First-principles data

B3P2Sb (Imm2) | PBEsol | lattice constant a 3.348 Å | lattice constant b 10.06 Å | lattice constant c 4.762 Å | density 4.478 g/cm³ | mean distance to the nearest neighbour 1.994 Å | shortest distance from B to its first shell of neighbours 1.948 Å
plutonium(III) chloride (PuCl3) (P6_3/m), titanium-for-plutonium substitution, site fraction 1/6 | PBEsol | lattice constant a 7.570 Å | lattice constant c 3.885 Å | mean distance from the doped site to its 9 nearest neighbours 2.748 Å | change in volume per atom 0.892 %
B3N2P (I-4m2) | r²SCAN | lattice constant a 2.785 Å | lattice constant c 11.87 Å | density 3.299 g/cm³ | mean distance to the nearest neighbour 1.676 Å | shortest distance from N to its first shell of neighbours 1.636 Å | longest distance from N to its first shell of neighbours 1.642 Å
ordered SnS0.5Se0.25Te0.25 (C2/m) | r²SCAN | lattice constant a 14.10 Å | lattice constant b 4.249 Å | lattice constant c 7.320 Å | density 5.724 g/cm³ | mean distance to the nearest neighbour 2.918 Å | β of the conventional cell 99.50 °
Sc2O3 (Pbca) | HSE06 | lattice constant a 5.326 Å | lattice constant b 5.551 Å | lattice constant c 15.46 Å | density 4.007 g/cm³ | mean distance to the nearest neighbour 2.060 Å | shortest distance from O to its first shell of neighbours 2.048 Å; vs experiment: Sc2O3 (cubic, Ia-3): density = 3.86 g/cm³ (293 K)
Fe2YLaCGe2 (Cm) | r²SCAN | lattice constant a 10.89 Å | lattice constant b 4.030 Å | lattice constant c 7.008 Å | density 6.858 g/cm³ | mean distance to the nearest neighbour 2.192 Å | β of the conventional cell 128.6 °
B2 caesium auride | PBE+D3 | lattice constant a 4.240 Å; vs experiment: a = 4.262 Å (diffraction)
foordite tin niobate, under biaxial strain of -4.5% in the (001) plane | r²SCAN | lattice constant a 16.40 Å | lattice constant b 4.671 Å | lattice constant c 5.807 Å | density 5.983 g/cm³ | mean distance to the nearest neighbour 1.892 Å | shortest distance from Sn to its first shell of neighbours 2.123 Å; vs experiment: SnNb2O6 (C2/c): a = 17.12 Å (film, 20 nm, X-ray diffraction, on the paper's own axes)
B3P2As (P3m1) | r²SCAN | lattice constant a 3.266 Å | lattice constant c 8.000 Å | density 3.805 g/cm³ | mean distance to the nearest neighbour 1.973 Å
rock-salt CaO (Fm-3m) | vdW-DF3-opt2 | lattice constant a 4.781 Å; vs experiment: a = 4.8 Å (cF8)
ordered LaAl0.25Ga0.75 (Cm), under biaxial strain of +1% in the (001) plane | r²SCAN | lattice constant a 9.347 Å | lattice constant b 8.622 Å | lattice constant c 6.185 Å | density 5.704 g/cm³ | mean distance to the nearest neighbour 2.954 Å | shortest distance from Ga to its first shell of neighbours 2.634 Å
InSiTe3 (P-31m), sulfur-for-tellurium substitution, site fraction 1/18 | r2SCAN+D3(BJ) | lattice constant a 7.033 Å | lattice constant c 7.210 Å | mean distance from the doped site to its nearest neighbour 2.136 Å | change in volume per atom -1.452 %